compound	space group	functional	remark	result	observed
Tc₃Te₄Cl	No. 2	r2SCAN+rVV10	-	theoretical direct band gap 0.32 eV; theoretical Eg^SOC 0.13 eV	-
orthorhombic La(CO₃)(OH)	No. 19	HSE06	-	theoretical direct band gap 7.32 eV; theoretical Eg^SOC 7.31 eV	-
CsNiPdF5	Imma	r2SCAN+U	-	theoretical direct band gap 1.20 eV	-
TiPbBa₂O₆	No. 225	r2SCAN+rVV10	-	theoretical direct band gap 2.10 eV	-
ScAlF6	R-3	HSE06	-	theoretical direct band gap 9.41 eV; theoretical Eg^SOC 9.39 eV	-
c-Zr₃N₄	-	HSE06	-	theoretical direct band gap 1.56 eV; theoretical Eg^SOC 1.52 eV; ρ 7.16 g/cm³; energy above the lowest-energy combination of other phases 58 meV atom⁻¹	band gap = 1.6 eV (cubic Th3P4 type, direct; spectroscopy combined with theory, soft X-ray spectroscopy), density = 7.15 g/cm³ (cubic (c-Zr3N4))
AcSm₂Cs₃Te₆	No. 12	HSE06	4f levels left out	theoretical direct band gap 2.56 eV; theoretical Eg^SOC 1.81 eV; theoretical direct band gap with SOC 2.42 eV	-
UCs₂I₄Cl₂	No. 12	HSE06	-	theoretical direct band gap 2.55 eV	-
C₈H₂ClIN₂S₂Se₂	No. 7	r2SCAN+rVV10	-	theoretical direct band gap 1.67 eV; theoretical Eg^SOC 1.33 eV	-
FeCuAgO₄	No. 12	HSE06	-	theoretical direct band gap 1.17 eV	-
ZrCuSiAs-type LaMnAsO	P4/nmm	r²SCAN	-	theoretical direct band gap 1.25 eV	band gap = 1.07 eV (tetragonal, ceramic, DC resistivity)
NbBiCa₂O₆	No. 36	HSE06	-	theoretical direct band gap 4.36 eV; theoretical Eg^SOC 3.92 eV; theoretical direct band gap with SOC 3.95 eV	-